First-principles data

* SrMg₃GeN₄ (Cm, no. 8): r2SCAN calculated bandgap 1.70 eV
* Cu₂VO₅ (Pnnm, no. 58): HSE06 calculated bandgap 1.57 eV
* lanthanum(III) selenide (La₂Se₃) (Pnma, no. 62): HSE06+D3 calculated bandgap 1.18 eV [lab value: La2Se3 (I-43d): band gap 2.3 eV]
* Sr₃Lu₄O₉ (R3, no. 146): HSE06 calculated bandgap 4.99 eV
* Na₂PbSiSe₄ (I4̄2m, no. 121): r2SCAN calculated bandgap 2.33 eV
* Ga₃PAs₂ (I4̄m2, no. 119): LDA (VWN) calculated bandgap 0.65 eV
* potassium monophosphide (KP) (P2₁2₁2₁, no. 19): HSE06 calculated bandgap 1.82 eV
* Sn₃PO₄F₃ (R3, no. 146): B1WC calculated bandgap 4.87 eV [lab value: band gap 4.31 eV (powder, 295 K, diffuse reflectance)]